Calculated properties

NbMo$_2$Fe$_9$ (R$\bar{3}$m, No. 166) by r2SCAN meta-GGA => energy above hull 200 meV/atom, cohesive energy 4.80 eV/atom, states at Fermi level 0.81 per eV per atom, unenhanced Sommerfeld coefficient 22.8 mJ/(mol K²), density 8.35 g/cm³
A15 V$_3$Ga, -3% biaxial strain in the (001) plane by PBEsol+DMFT => electronic heat capacity coefficient γ 16.824 mJ/(mol K²); vs measured: unstrained V3Ga (A15, Pm-3n): Sommerfeld coefficient = 96 mJ/(mol K²)
MoO$_3$ (P6$_3$, No. 173) by r2SCAN meta-GGA => vibrational entropy (100 K) 16.4 J/(mol K), vibrational entropy (200 K) 45.6 J/(mol K), vibrational entropy (298 K) 71.2 J/(mol K), vibrational entropy (600 K) 128.4 J/(mol K), vibrational entropy (1000 K) 176.0 J/(mol K); vs measured: MoO3 (Pnma): standard entropy = 77.72 J/(mol K) (298.15 K, evaluated compilation)
Sr$_4$Sn$_2$Bi$_5$ (P2/m, No. 10) by r2SCAN+rVV10 => energy above hull 54 meV/atom, cohesive energy 3.20 eV/atom, states at Fermi level 0.42 per eV per atom, unenhanced Sommerfeld coefficient 10.8 mJ/(mol K²), density 7.18 g/cm³, formation energy with spin-orbit coupling -0.716 eV/atom
CuGa$_2$AsTe$_2$ (I$\bar{4}$m2, No. 119) by r2SCAN+rVV10, harmonic => top of the phonon spectrum by r2SCAN 262 cm⁻¹, vibrational entropy at 298 K by r2SCAN 223.2 J/(mol K), most imaginary phonon (negative, or 0 if there is none) by r2SCAN 0 cm⁻¹, root-mean-square displacement of Te along one axis at 0 K by r2SCAN 0.0379 Å, mean frequency of Te's vibrations by r2SCAN 125 cm⁻¹, mean force constant of Te by r2SCAN 144 N/m
EuYNi2Ge4 (Amm2) by r2SCAN meta-GGA => energy above hull 0.0 meV/atom, cohesive energy 4.59 eV/atom, states at Fermi level 0.53 per eV per atom, unenhanced Sommerfeld coefficient 9.92 mJ/(mol K²), density 7.42 g/cm³
anti-ThCr2Si2-type Er$_2$BiO$_2$ (I4/mmm, No. 139) by r2SCAN meta-GGA (remark: 4f levels left out) => energy above hull 0.0 meV/atom, states at Fermi level 0.11 per eV per atom, unenhanced Sommerfeld coefficient 1.30 mJ/(mol K²), density 9.82 g/cm³, formation energy with spin-orbit coupling -2.991 eV/atom
Ba$_2$B$_2$O$_5$ (P$\bar{1}$, No. 2) by r2SCAN meta-GGA => vibrational entropy (50 K) 25.2 J/(mol K), vibrational entropy (100 K) 70.2 J/(mol K), vibrational entropy (200 K) 144.0 J/(mol K), vibrational entropy (298 K) 199.8 J/(mol K), vibrational entropy (600 K) 321.3 J/(mol K), vibrational entropy (1000 K) 424.8 J/(mol K)
LaVGe$_3$ (P6$_3$/mmc, No. 194) by r2SCAN meta-GGA => energy above hull 0.0 meV/atom, cohesive energy 4.69 eV/atom, states at Fermi level 0.12 per eV per atom, unenhanced Sommerfeld coefficient 1.45 mJ/(mol K²), density 6.86 g/cm³
Y$_3$In$_2$Te$_6$ (C2/m, No. 12) by r2SCAN+rVV10 => energy above hull 59 meV/atom, cohesive energy 4.24 eV/atom, states at Fermi level 0.37 per eV per atom, unenhanced Sommerfeld coefficient 9.7 mJ/(mol K²), density 5.62 g/cm³, formation energy with spin-orbit coupling -1.202 eV/atom
TaTiVSnS$_8$ (P2/m, No. 10) by PBEsol+DMFT => electronic heat capacity coefficient γ 58.91 mJ/(mol K²)
Fe$_2$B$_3$ (Cmcm, No. 63), double counting: fixed, bands: pbesol, kelvin: 600 by PBEsol+DMFT at 600 K with a fixed double counting => magnetic ions' share of the states at the poorer edge of the gap by DMFT, taken as 0 if there is no gap or a wide band sets it 0.00 %, electronic heat capacity coefficient by DMFT 28.5 mJ/(mol K²)